Computed values

crystal, space group, system, method, remark, result, lab value
TlCuO, I4/m, -, r²SCAN+U, -, density ρ 7.83 g/cm³; E_hull (compound itself excluded from the hull) 17 meV/atom, -
Be₄CdS₅, "I4̄m2, No. 119", -, HSE, doubtful, electron effective mass 0.44 m₀, -
Ba3BiO, Pm-3m, -, PBEsol with spin–orbit coupling, -, transition temperature Tc calculated with μ* set to 0.10 0.36 K; transition temperature Tc calculated with μ* set to 0.16 0.00 K, -
cubic Dy₂O₃, -, "(1 1 0) surface plane, top layer Dy, then Dy₂O₆, Dy, DyO₂, O, 2 Dy, O, DyO₂ and Dy₃O₆, from the bulk band edges", r²SCAN, 4f levels left out, surface IP 5.1 eV, -
Al₂Mg₂Se₅, "P3̄m1, No. 164", -, HSE06+D3, -, wavenumber of the lowest-lying optical phonon at the Brillouin zone centre (negative if imaginary) 34.88 cm^-1, -
MoSi2-type Ti2Zn, I4/mmm, -, r²SCAN, -, Bader partial charge averaged over Zn sites -1.14 e, -
Nb₂Ta₃V, "C2/m, No. 12", -, r²SCAN, -, total magnetic moment per atom 0.0 μB per atom, -
CoNi4Zn3, P4/mmm, -, r²SCAN, -, ħω_p 4.53 eV; Fermi-surface rms average of vF 4.44 ×10⁵ m/s; bulk resistivity × electron mean free path 11.6 ×10⁻¹⁶ Ω m²; minimum plasma frequency 3.62 eV; largest principal value of ωp 4.93 eV; figure of merit ρλ along the optimal transport axis 9.50 ×10⁻¹⁶ Ω m², -
AgAlSe2O8, C2/m, "Ge substituting for Al, 1 in 4", r²SCAN+rVV10, doubtful: it includes the strain energy of another functional's geometry, substitutional energy 6.0 eV, -
Ba₂CoNbO₆, "I4/mmm, No. 139", -, r²SCAN+U, -, average Bader volume of Ba 20.9 Å3; average Bader volume of Co 7.9 Å3; average Bader volume of Nb 8.8 Å3; average Bader volume of O 12.4 Å3, -
C₂NTi₃, "Immm, No. 71", -, r²SCAN, -, bulk modulus B0 276 GPa, -
TiPt, Pnma, -, r²SCAN, -, Ti 3d PDOS at EF (states/eV/Ti atom) 0.75; Pt 5d PDOS at EF (states/eV/Pt atom) 0.13, -
BrIPb, "Pnma, No. 62", I self-interstitial, r²SCAN+rVV10 with HSE06 band edges, further charges may be stable, "zero-phonon line energy E_ZPL for capture of an electron by the defect with charge 0 1.66 eV; dFC (electron capture, initial charge state 0) 0.82 eV; ⟨ħω⟩ (e⁻ capture, initial q = 0) 13 meV; lower-bound estimate of the Huang–Rhys parameter S for electron trapping in charge state 0 60.9; classical energy barrier to non-radiative electron capture by the defect in charge state 0 0.21 eV; free-to-bound emission peak (radiative electron capture, initial q = 0) 0.83 eV", -
Ca2AcCuS4, Cmcm, -, r²SCAN, -, electron effective mass for density of states calculations 0.53 m₀; 300 K effective density of conduction-band states NC 9.6e+18 cm^-3; energy separation to the next conduction band 0.30 eV; hole effective mass mh* 1.3 m₀; valence-band density-of-states effective mass 1.8 m₀; effective density of states in the valence band at 300 K 6.2e+19 cm^-3, -
Mg2La on AlN(000-1), -, -, r²SCAN, -, interface energy per unit area 0.66 J m-2, -
PbRhPuO6, P-31c, -, r²SCAN, -, electron effective mass for density of states calculations 12 m₀; 300 K effective density of conduction-band states NC 1.1e+21 cm^-3; spacing of the two lowest conduction bands in the spin channel of the CBM 0.03 eV; hole effective mass mh* 5.5 m₀; valence-band density-of-states effective mass 8.0 m₀; effective density of states in the valence band at 300 K 5.7e+20 cm^-3, -
GaP₂Se₃Y₆, "C2/m, No. 12", -, r²SCAN, -, absorptive part of the interband relative permittivity at 3 eV 7.1; absorptive part of the interband relative permittivity at 5 eV 7.0, -
B₂Fe₅Hf₂V, "P4/mbm, No. 127", -, r²SCAN, -, Bader partial charge averaged over Hf sites 1.57 e; Bader partial charge averaged over V sites 0.92 e; Bader partial charge averaged over Fe sites -0.50 e; Bader partial charge averaged over B sites -0.79 e, -
Ba₆Cu₃N₅, "P4₂mc, No. 105", -, r²SCAN, -, elastic stiffness constant C11 96.1 GPa; elastic stiffness constant C12 37.1 GPa; elastic stiffness constant C13 39.7 GPa; elastic stiffness constant C33 71.2 GPa; elastic stiffness constant C44 17.5 GPa; elastic stiffness constant C66 14.7 GPa, -
In₂Na₃Pd₃, "P6̄2m, No. 189", -, r²SCAN, -, spectral width of the indefinite-permittivity range 0.00 eV; absorptive part ε2 of the interband dielectric function averaged from 800 to 2500 nm 25, -
Au₆Ga₂Sr, "C2/m, No. 12", -, r²SCAN, -, ħω_p 5.31 eV; Fermi-surface rms average of vF 8.66 ×10⁵ m/s; bulk resistivity × electron mean free path 16.1 ×10⁻¹⁶ Ω m²; minimum plasma frequency 4.81 eV; largest principal value of ωp 5.94 eV; figure of merit ρλ along the optimal transport axis 13.4 ×10⁻¹⁶ Ω m², -
TiSi2, Pnma, -, r²SCAN, -, ħω_p 2.14 eV; Fermi-surface rms average of vF 3.99 ×10⁵ m/s; bulk resistivity × electron mean free path 45.4 ×10⁻¹⁶ Ω m²; minimum plasma frequency 2.03 eV; largest principal value of ωp 2.24 eV; figure of merit ρλ along the optimal transport axis 40.8 ×10⁻¹⁶ Ω m², TiSi2 (Fddd): plasma energy 4.2 eV (Drude fit to optical constants)
Bi₂Cs₂O₅, "Imma, No. 74", -, HSE, without spin-orbit coupling, calculated bandgap 0.0 eV, -
Al₂FeIr₂NiZr₂, "P4̄m2, No. 115", "(1 0 0) surface plane, top layer ZrNiIrAl, then ZrFeIrAl", r²SCAN, -, workfunction 4.2 eV, -
BaSc2F8, C2/m, -, r²SCAN, -, mean atomic volume 12 A^3/atom, -
Cu₂Lu₂O₅, "Pna2₁, No. 33", -, r²SCAN, -, formation energy relative to the convex hull 33 meV/atom; energy of cohesion 5.86 eV atom⁻¹; density ρ 8.24 g/cm³, -
CeO₁₂Pa₃Rb₄, "Im3̄m, No. 229", -, r²SCAN, -, ħω_p 2.00 eV; Fermi-surface rms average of vF 2.61 ×10⁵ m/s; bulk resistivity × electron mean free path 35.3 ×10⁻¹⁶ Ω m², -
Ru2CrGa, P4/mmm, -, r²SCAN, -, calculated bandgap 0.0 eV, -
PtRh₃, "Pm3̄m, No. 221", "neutral Pt vacancy, 32-atom supercell, Pt-rich conditions", r²SCAN+SOC, -, defect formation energy 2.1 eV, -
BiINa₂O₆, "Fm3̄m, No. 225", -, r²SCAN, -, mean atomic volume 14 A^3/atom, -
Ni₂Pt, "P2/m, No. 10", -, r²SCAN, -, rigidity modulus 95 GPa; Young's modulus 249 GPa, -
C₄H₁₂I₅N, "C2/c, No. 15", -, r²SCAN+rVV10, -, n(I 5p) per atom summed over filled states 5.1; DOS-weighted average of E − E_VBM over occupied I 5p states -1.51 eV, -